When Tl2Mn3F8 in #12 is calculated with r²SCAN+U, the EFG Vzz (Tl) is -5.63 ×10²¹ V/m² and the ηQ(Tl) is 0.40.

We ran HSE06 on C6H20CuN4O6 in #2 and found that its calculated smallest direct gap is 4.56 eV.

When Pb3HgSe2Te2 in #156 is calculated with MS2 (remark: doubtful: it includes the strain energy of another functional's geometry), the heat of formation is -0.20 eV/atom.

We ran r²SCAN+rVV10 on a film of Ga(010) on WSi2(110) and found that its work of interfacial separation per unit area is 2.38 J m⁻², its work of adhesion (capped at twice the metal surface energy) is 2.38 J m⁻² and its interfacial separation is 2.22 angstrom.

When chalcopyrite CdSnP2 (+5.4% [110]/[001] shear strain) is calculated with PET-OMat-S (machine-learned potential), the strain energy per atom is 9.805 meV/atom and the shear component of the stress tensor is 2.213 GPa.

We ran r2SCAN on Sr3Au2Al9 in Immm and found that its width of the hyperbolic region is 0.00 eV and its average imaginary part of the interband relative permittivity (800–2500 nm) is 35.

We ran r2SCAN on the (010) surface of SrLa2RhO6 in P21/c (ending in O over O and LaO) and found that its Δz of surface O (positive away from the slab center) is -0.45 angstrom.

When Bi2O2ICl in #99 is calculated with r²SCAN+SOC, the spin splitting of the valence band is 14 meV, the valence-band spin-splitting coefficient α is 0.41 eV Å, the conduction-band spin splitting Δc is 39 meV and the conduction-band spin-splitting constant α is 0.58 eV Å.

We ran r2SCAN on La2RhIr3Sn4 in #115 and found that its rigidity modulus is 35.9 GPa, its Young's modulus of elasticity is 98.9 GPa, its transverse contraction ratio is 0.38, its calculated density is 10.8 g/cm³, its inverse volume compressibility is 132 GPa and its universal anisotropy factor AU is 0.04.

We ran r2SCAN on La3Au5Zn6 in #71 and found that its rigidity modulus is 26.9 GPa, its Young's modulus of elasticity is 73.5 GPa, its transverse contraction ratio is 0.37, its calculated density is 10.6 g/cm³, its inverse volume compressibility is 92.4 GPa and its universal anisotropy factor AU is 0.59.

When Ca2ZrO3 in C2/m is calculated with r2SCAN, the calculated density is 4.36 g/cm³, the energy relative to competing phases is 61 meV/atom, the cohesive energy Ec is 6.12 eV/atom and the DOS(EF) is 0.12 per eV per atom.

When ScCo2 in #194 is calculated with r2SCAN, the absorption cross section per unit volume of a small sphere in water from 400 to 700 nm is 14 μm²/μm³ and the absorption cross section per unit volume of a small sphere in water from 700 to 1350 nm is 4.1 μm²/μm³.

We ran r2SCAN on V4Si2CN in #164 and found that its worst-axis ρ0λ is 23.7 ×10⁻¹⁶ Ω m².

We ran r2SCAN on Ag3In2(PO4)3 in C2/c and found that its compression modulus is 99 GPa.

We ran r²SCAN+rVV10 on TlSbTe2 in #166 and found that its rigidity modulus is 22 GPa and its Young's modulus of elasticity is 54 GPa.

When P63/mmc MoSe2(0001) grown on P2/c LuTaO4(010) is calculated with r²SCAN+rVV10, the interface separation energy is 0.29 J m⁻², the shortest film–substrate distance is 3.11 angstrom and the interface dipole is 0.04 eV.

When ZnBeGe2N4 in #82 is calculated with a hybrid's calculation of manganese's light (HSE06 ΔSCF on r²SCAN+U's structure, scaled to measurement), the luminescence energy of divalent manganese is 2.016 eV.

When ScMgRhSn in #216 is calculated with PBEsol, the volume is 17.4 A^3/atom.

We ran LDA on Al2RuGa3 in #166 (fixed Mg2RuGa3 cell) and found that its DOS near EF (about ±0.2 eV) is 0.533 states/eV per atom.

When Sr2B2O5 in #2 is calculated with r2SCAN, the average Bader volume per Sr atom is 17.7 Å^3, the average Bader volume per B atom is 1.7 Å^3 and the average Bader volume per O atom is 17.5 Å^3.

We ran r²SCAN with HSE06 band edges on Ga(N) in Mg2GaPN4 in #31 (4b position, fractional coordinates 0.22, 0.81, 0.09, optimal growth conditions for forming the defect) (remark: further charges may be stable) and found that its defect formation energy ΔHD,q (q = +2, EF = EV) is 1.53 eV, its defect formation energy ΔHD,q (q = +1, EF = EV) is 2.99 eV, its defect formation energy ΔHD,q (q = 0, EF = EV) is 5.32 eV, its defect formation energy ΔHD,q (q = -1, EF = EV) is 8.26 eV and its defect formation energy ΔHD,q (q = -2, EF = EV) is 12.22 eV.

We ran r2SCAN on Cr5Te6Se2 in C2/m and found that its Cr 3d orbital occupancy per atom is 4.9, its normalized first moment of the occupied Cr 3d projected density of states about EF is -2.04 eV, its Te 5s orbital occupancy per atom is 1.8, its normalized first moment of the occupied Te 5s projected density of states about EF is -11.07 eV, its Te 5p orbital occupancy per atom is 4.4 and its normalized first moment of the occupied Te 5p projected density of states about EF is -2.67 eV.

We ran PBEsol on Ta2CrFe2Ru in #12 and found that its average bond length from Fe to its 12 closest atoms is 2.629 angstrom and its average bond length from Ru to its 12 closest atoms is 2.633 angstrom.

When Ti5Mn4SnH4 in #65 is calculated with r2SCAN, the calculated electronic band gap is 0.00 eV.